Calculations on MgAs2 (space group I4122) with r²SCAN yield an a of 7.937 angstrom, a lattice parameter c of 4.597 angstrom, a ρ_calc of 3.995 g/cc, an average nearest-neighbour interatomic distance of 2.529 angstrom, a d_min(As–first shell) of 2.460 angstrom and a longest center-to-vertex distance in the As coordination polyhedron of 2.666 angstrom.
Calculations on the complex formed by a fluorine atom occupying an oxygen lattice site and a lanthanum atom occupying an aluminum lattice site in corundum (Al2O3) with r²SCAN yield a metastable ε(+/0) − E_v of 6.42 eV and a metastable ε(0/-) − E_v of 5.91 eV.
Calculations on C8H18N2O4 (space group P-1, No. 2) with r2SCAN+rVV10 yield an electron effective mass for density of states calculations of 4.2 m₀, an effective density of states at the conduction band edge at 300 K of 2.1e+20 per cm³, a splitting between the lowest and second-lowest conduction bands of 0.49 eV, a hole effective mass m_p* of 5.1 m₀, a valence-band density-of-states effective mass of 8.6 m₀ and a N_v at 300 K of 6.3e+20 per cm³.
Calculations on holes in NbRuP (space group Pnma, No. 62) with r2SCAN with spin–orbit coupling (remark: The undoped crystal's own electrons and holes change the coefficient by 10 μV/K or more up to 10²¹ per cm³ at 300 K, up to 10²¹ at 600 K and up to 10²¹ at 900 K, and the second set's often at heavier doping and lower temperature too. Those values, of which some even have their sign reversed, hang on the overlap, and on giving electrons and holes the same relaxation time. r2SCAN can close a real gap. HSE06 gives these bands no gap) yield a Seebeck coefficient at 300 K and a carrier concentration of 1e+18 cm⁻³ of -4 uV/K, a Seebeck coefficient at 300 K and a carrier concentration of 1e+19 cm⁻³ of -4 uV/K, a Seebeck coefficient at 300 K and a carrier concentration of 1e+20 cm⁻³ of -4 uV/K and a Seebeck coefficient at 300 K and a carrier concentration of 1e+21 cm⁻³ of 0 uV/K.
With r2SCAN+rVV10, we obtain for the (100) facet of Fe2ZnAl (space group I-4m2, No. 119) (5.4 Å slab) a surface energy γ of 2.2 J/m^2.
Calculations on (NH4)8(ClO4)(IO4)7 (space group P1) with HSE06+D3 yield a magnetization M of 0.0 μB per atom.
Calculations on Ta5As4 (space group I4/m) with r²SCAN yield an average volume per atom of 19 Å^3/atom. Measurements on it find a volume of 18.29 Å³/atom (diffraction).
Calculations on the Co2MnSi(110)/MnSb(10-10) interface with r2SCAN+rVV10 yield an ideal work of separation of 2.41 J/m^2, a shortest distance across the interface of 2.49 angstrom and a contact potential difference Φ(film) − Φ(substrate) of 0.05 eV.
With r2SCAN shifted to the HSE06 gap, we obtain for KB3H8 (space group P2_1/m, No. 11) a n(589 nm) at 39° from the a axis of 1.57, a RI at 589 nm (35° from the c axis) of 1.63 and a refractive index along the b axis at 589 nm of 1.66.
Calculations on MgO (space group R-3m, No. 166) with r²SCAN yield an rms displacement of Mg along c at 298 K of 0.065 angstrom, a u_rms of Mg perpendicular to c at 298 K of 0.064 angstrom, an rms displacement of O along c at 298 K of 0.064 angstrom and a u_rms of O perpendicular to c at 298 K of 0.066 angstrom.
Calculations on a neutral Sc vacancy in Heusler ScCu2Ga (space group Fm-3m) (Sc-rich) with r²SCAN yield a formation energy E_f of 0.6 eV.
Calculations on Ca5Mo2N7 (space group P-1) with r²SCAN yield an electron effective mass for density of states calculations of 3.0 m₀, an effective density of states at the conduction band edge at 300 K of 1.3e+20 per cm³, a splitting between the lowest and second-lowest conduction bands of 0.07 eV, a hole effective mass m_p* of 5.0 m₀, a valence-band density-of-states effective mass of 6.4 m₀ and a N_v at 300 K of 4e+20 per cm³.
With PBEsol, we obtain for SnSi2Ge3 (space group Cm, No. 8) a compression modulus of 70 GPa.
Calculations on Ga2GeSe (space group I-42d, No. 122) with r²SCAN yield a temperature derivative of thermal pressure in the a direction at 300 K of 1.6 MPa/K, a ∂P_b/∂T at constant strain at 300 K of 1.6 MPa/K and a ∂P_c/∂T at constant strain at 300 K of 1.6 MPa/K.
With HSE06, we obtain for RhPBr2 (space group P3m1, No. 156) a calculated band gap of 1.9 eV.
Calculations on ordered Sr2PBr0.5Cl0.5 (space group P2/m, No. 10) with r2SCAN+rVV10 yield an enthalpy of formation of -1.9 eV atom⁻¹.
Calculations on holes in SrSeO3 (space group Pnma) with r2SCAN with spin–orbit coupling yield a Seebeck coefficient at 900 K and a carrier concentration of 1e+18 cm⁻³ of 820 uV/K, a Seebeck coefficient at 900 K and a carrier concentration of 1e+19 cm⁻³ of 621 uV/K, a Seebeck coefficient at 900 K and a carrier concentration of 1e+20 cm⁻³ of 423 uV/K and a Seebeck coefficient at 900 K and a carrier concentration of 1e+21 cm⁻³ of 224 uV/K.
With MACE-MPA-0 (machine-learned potential), we obtain for HfSeH2 (space group R3m) a wavenumber of the lowest-lying optical phonon at the Brillouin zone centre (negative if imaginary) of 147.3 cm^-1.
Calculations on Sr3Cr2TiO9 (space group C2, No. 5) with r2SCAN+U yield a vibrational Helmholtz free energy at 50 K of 62 meV per atom, a vibrational Helmholtz free energy at 100 K of 60 meV per atom, a vibrational Helmholtz free energy at 200 K of 51 meV per atom, a vibrational Helmholtz free energy at 298 K of 34 meV per atom, a vibrational Helmholtz free energy at 600 K of -55 meV per atom and a vibrational Helmholtz free energy at 1000 K of -229 meV per atom.
With r²SCAN, we obtain for Sr2Mg3AgSn4 (space group P-4m2, No. 115) a V_zz(Sr) of 2.85 ×10²¹ V/m², an asymmetry parameter η of the Sr EFG tensor of 0.04, an abs(C_Q) for Sr of 21.0 MHz, a highest NQR transition frequency for Sr of 3.50 MHz, a V_zz(Ag) of -1.04 ×10²¹ V/m² and an asymmetry parameter η of the Ag EFG tensor of 0.00.
With r²SCAN, we obtain for Bi4B6O15 (space group C2/c, No. 15) an energy spacing of the two uppermost valence bands of 0.00 eV.
With r²SCAN, we obtain for YRh6Ge4 (space group P-6m2, No. 187) a 4d orbital population per Y atom (occupied states) of 2.0, a barycentre of the filled part of the Y 4d band referenced to the Fermi energy of -2.90 eV, a 4d orbital population per Rh atom (occupied states) of 8.4, a barycentre of the filled part of the Rh 4d band referenced to the Fermi energy of -2.69 eV, a 4s orbital population per Ge atom (occupied states) of 1.3 and a barycentre of the filled part of the Ge 4s band referenced to the Fermi energy of -9.51 eV.
Calculations on Al2CO (space group R-3m, No. 166) with r²SCAN yield an electronic contribution to the dielectric constant of 5.38, an ionic contribution to the dielectric constant of 9.10, a RI of 2.32, a birefringence magnitude of 0.131, a R (below E_g) of 0.158 and an electronic polarizability volume of 5.61 Å³ per formula unit. Measurements on Al2CO (hexagonal, P63mc) find a refractive index of 2.11 (at 589 nm, in the basal plane).
Calculations on a copper vacancy defect in sulvanite-type Cu3TaTe4 with r2SCAN+rVV10 with HSE06 band edges yield an ε(0/-) − E_v of 0.10 eV and an E_c − ε(0/-) of 1.62 eV.